Computed values

Calculations on Sr2PdO3 [Immm] with r2SCAN yield a volume of 15.1 Å³ per atom. Experiment gives it a volume of 15.10 Å³/atom (diffraction).
Calculations on ZnSnF6 [R-3] with r2SCAN yield a Fröhlich coupling α of the electrons of 3.57, a binding of the electrons' large polaron of 174.1 meV, a Fröhlich coupling α of the holes of 9.83, a mean energy of the longitudinal polar phonons of 46 meV, an electronic permittivity behind the polarons of 2.26 and a static permittivity behind the polarons of 5.9.
With a study of an altermagnet's splitting in HSE06 (with r²SCAN+U's k-mesh correction), we obtain for Mn2CrBrCl5 [Pmn21] a mean altermagnetic splitting in HSE06 of 0.122 eV.
With PBE, we obtain for layered perovskite Sr2RuO4 [I4/mmm] (+1% biaxial strain in the (100) plane) a theoretical band gap of 0.00 eV.
Calculations on D022 TiAl3 with r2SCAN yield a phonon-limited resistivity at 300 K of 9.5 μΩ cm. In the lab, TiAl3 (I4/mmm) shows a resistivity of 20 μΩ cm (film, approximate value).
Calculations on NaAuBi [P-6m2] with LDA yield a volume of 23.2 Å³ per atom.
Calculations on Sr2MnHfO6 [I4/m] with r²SCAN+U yield a formation energy of -3.15 eV per atom.
Calculations on BaBeSe2 [C2/c] with PBE yield a magnetic moment of 0.00 μB per atom.
With r²SCAN+U, we obtain for CoCr5O9 [P-3] a density of 5.39 g/cm³ and an energy above competing phases of 37 meV/atom.
With PET-OMat-S (machine-learned potential), we obtain for SnReS4 [P3m1] (remark: doubtful: it includes the strain energy of another functional's geometry) a formation energy of -0.20 eV per atom.
Calculations on CuAl2-type Zr2Rh with isotropic Eliashberg theory in PBEsol yield a superconducting temperature by isotropic Eliashberg theory of 14.7 K. In experiments on it, the superconducting temperature is 10.8 K (C16).
Calculations on TiNi2B [Fm-3m] with LDA yield a formation energy of -0.22 eV per atom.